Computed values

Crystal, Space group, System, Functional, Remark, Result, experimental value
elpasolite Cs2NaScF6, Fm-3m, -, r2SCAN meta-GGA, "The zero-point shift is larger than 1.5 eV, far beyond any that we have tested, so it's doubtful", square root of the 1D mean-square displacement of F at 0 K 6.8 pm; square root of the 1D mean-square displacement of F at 300 K 12.1 pm; square root of the 1D mean-square displacement of Na at 0 K 6.9 pm; square root of the 1D mean-square displacement of Na at 300 K 12.3 pm; square root of the 1D mean-square displacement of Sc at 0 K 4.4 pm; square root of the 1D mean-square displacement of Sc at 300 K 8.9 pm, -
Cu3Sn, I4/mmm, -, r2SCAN meta-GGA, -, E_form 0.07 eV/atom, Cu3Sn (ε): formation enthalpy -33 kJ/mol (298 K)
CuFeF5, P-1, -, r²SCAN+U, -, calculated Eg^dir 2.27 eV, -
Ba2TiO4 (dibarium titanate), I4/mmm, -, HSE06 hybrid DFT, doubtful, electron effective mass m* 0.65 m_e, -
TiNiCuSi2, I-4m2, using the ZrNiCuSi2 cell parameters, HISS, -, D(E) averaged from about 0.2 eV below to about 0.2 eV above EF 0.270 states/eV per atom, -
KPb2TiBr8, P-1, -, r²SCAN+U+rVV10, -, "electron DOS effective mass 2.5 m_e; Nc at 300 K 9.7e+19 cm^-3; energy separation to the next conduction band of the same spin 0.04 eV; energy distance to the bottom of the conduction band of opposite spin 0.49 eV; effective mass (holes) 7.1 m_e; m*_DOS,h 5.8 m_e", -
Ba4Al6O13, I-43m, temperature: 300, "Boltzmann equation in PET-MAD, on a structure that the potential relaxed and DFT didn't", -, "mean phonon thermal conductivity κph at 300 K from the Peierls-Boltzmann equation with a learned interatomic potential 1.49 W m-1 K-1; maximum directional lattice thermal conductivity κ_lat at T = 300 K (BTE with MLIP force constants) 1.49 W m-1 K-1; lattice contribution to the thermal conductivity at 300 K, minimized over direction (Boltzmann equation, ML interatomic potential) 1.49 W m-1 K-1; ratio of maximum to minimum directional lattice thermal conductivity at 300 K from the Boltzmann transport equation with a machine learning interatomic potential 1.00; average lattice thermal conductivity without isotope scattering at 300 K from the Boltzmann transport equation with a machine-learned interatomic potential 1.50 W m-1 K-1; mode-averaged relative phonon linewidth ⟨Γ/ω⟩ (MLFF + BTE, 300 K) 5.01 %", -
Mn3TeO6 (trimanganese tellurate), R-3, -, GW (G₀W₀@r²SCAN), -, calculated energy gap 2.08 eV, "band gap 2.6 eV (powder, UV-vis diffuse reflectance)"
Y2Co2In, Immm, -, r²SCAN + SOC, -, Co orbital moment for magnetization along the c axis 0.080 Bohr magnetons; In orbital moment for magnetization along the c axis 0.001 Bohr magnetons; μ_orb of Co (spins ∥ a) 0.067 Bohr magnetons; μ_orb of In (spins ∥ a) -0.003 Bohr magnetons, -
Ga3N2P, P3m1, "neutral Ga vacancy (next to 1 N), 24-atom cell", TM, -, D(E) averaged from about 0.4 eV below to about 0.4 eV above EF 0.184 states/eV per atom, -
SmAuSn, P63mc, -, HSE06 hybrid DFT, -, intrinsic a-axis conductivity per unit relaxation time (σa/τ) at T = 300 K 61 ×10¹⁸ per Ω m s; intrinsic a-axis conductivity per unit relaxation time (σa/τ) at T = 600 K 64 ×10¹⁸ per Ω m s; intrinsic a-axis conductivity per unit relaxation time (σa/τ) at T = 900 K 68 ×10¹⁸ per Ω m s; σcc/τ at zero doping and T = 300 K 21 ×10¹⁸ per Ω m s; σcc/τ at zero doping and T = 600 K 22 ×10¹⁸ per Ω m s; σcc/τ at zero doping and T = 900 K 25 ×10¹⁸ per Ω m s, -
tetragonal Hf3Si2 (110) on monoclinic zinc tungstate (110), -, -, r²SCAN+rVV10, this method failed a lab check: work of separation, interface separation energy 3.55 J m-2, -
SiP (silicon monophosphide), R-3m, -, HSE06+D3(BJ), -, calculated lowest direct band-gap energy E_dir 2.752 eV, SiP (Cmc21): band gap 1.71 eV
AuAlSeS, P2, -, GGA-PBEsol, -, longitudinal wave speed cL in a polycrystal 4.027 km/s; S-wave velocity of the polycrystalline material 2.070 km/s; Debye characteristic temperature from elastic data 254.7 K, -
IrZn4, I4/m, -, r2SCAN meta-GGA, -, absorption cross section per unit volume of a small sphere in water from 400 to 700 nm 13 μm²/μm³; absorption cross section per unit volume of a small sphere in water from 700 to 1350 nm 5.3 μm²/μm³, -
K4AgCl5, I4, "(100)-oriented surface, t_film = 19.1 Å", PBEsol+D3, doubtful: it includes the strain energy of another functional's geometry, E_surf 0.35 J m-2, -
LiAuMoO4, I-4, -, DFT-LDA, doubtful: it relaxed to a cell whose proportions differ from the given one's by over 8%, lowest ω_opt(Γ) (< 0 if imaginary) -43.94 1/cm, -
C6H4Ag2N8, Pna21, "O on N's site, site 4a at 0.15 0.28 0.47, in equilibrium with the phases into which the crystal would decompose", r²SCAN+rVV10 with HSE06 band edges, -, defect formation energy at mid-gap 0.93 eV, -
Zr2TaFe, P4mm, -, r2SCAN meta-GGA, -, Drude plasma energy ħΩ_p 3.66 eV; rms Fermi velocity ⟨v_F²⟩^(1/2) 3.39 ×10⁵ m/s; bulk resistivity × electron mean free path 13.5 ×10⁻¹⁶ Ω m²; minimum unscreened plasma frequency 3.08 eV; maximum plasma frequency 3.93 eV; product of resistivity and electron mean free path along the most favourable axis 11.6 ×10⁻¹⁶ Ω m², -
OsBe3, I4/mmm, -, r2SCAN meta-GGA, -, shortest Be–Be bond length 2.25 Å; closest Os–Be contact distance 2.25 Å, -
Pt3Sn2Ge2, C2/m, -, r2SCAN meta-GGA, -, "ε″ (interband, 0.5 eV) 52; ε″ (interband, 0.75 eV) 35; ε″ (interband, 1 eV) 31; ε″ (interband, 1.25 eV) 28; ε″ (interband, 1.5 eV) 27; ε″ (interband, 2 eV) 18", -
CePdSn, Pnma, -, r2SCAN meta-GGA, -, 11 component of the elastic stiffness tensor in Voigt notation 117 GPa; 12 component of the elastic stiffness tensor in Voigt notation 47.0 GPa; 13 component of the elastic stiffness tensor in Voigt notation 57.6 GPa; 22 component of the elastic stiffness tensor in Voigt notation 139 GPa; 23 component of the elastic stiffness tensor in Voigt notation 79.0 GPa; 33 component of the elastic stiffness tensor in Voigt notation 124 GPa, -
Magnéli phase tetravanadium heptoxide, -, -, harmonic phonons in HSE06 (with PBEsol+U's Born charges), -, "maximum HSE06 phonon frequency at Γ (no NAC) 813 1/cm; largest imaginary phonon frequency (HSE06, given as negative, 0 if none) -585 1/cm; lowest HSE06 optical phonon frequency at Γ (negative if imaginary) -546 1/cm; HSE06 frequency of the lowest cell-doubling zone-boundary mode (imaginary modes shown as negative) -585 1/cm; maximum phonon frequency (HSE06) 845 1/cm", -
Sr3Al2SnSi, Imm2, -, r2SCAN meta-GGA, -, DOS at EF 0.28 per eV per atom, -